[PBEsol] C1 Ca2 Fe2 Pb2 in #12: atomic volume = 19.8 Å^3/atom
[r2SCAN] Np1 O8 Pu3 Rb4 in #166: atomic volume = 18.5 Å^3/atom
[r2SCAN] Mo1 Nb2 Ru1 in #123: atomic volume = 16.3 Å^3/atom
[r2SCAN] Ca1 Pd5 in #191: atomic volume = 17.9 Å^3/atom [expt.: volume = 16.15 Å³/atom (diffraction)]
[PET-OMAD-S (machine-learned potential)] Sn4GeSi3 in P3m1, at 1 GPa: atomic volume = 26.5 Å^3/atom
[PET-MAD-S 1.6 (machine-learned potential)] Al1 B1 Ga2 P4 in #156, (10-10) plane strained biaxially by +1.5%: atomic volume = 18.6 Å^3/atom
[r²SCAN+rVV10] Bi1 Sb5 Sc6 in #12: atomic volume = 25.4 Å^3/atom
[r²SCAN+U] Cr3 F12 Mo1 Rb2 in #12: atomic volume = 16.2 Å^3/atom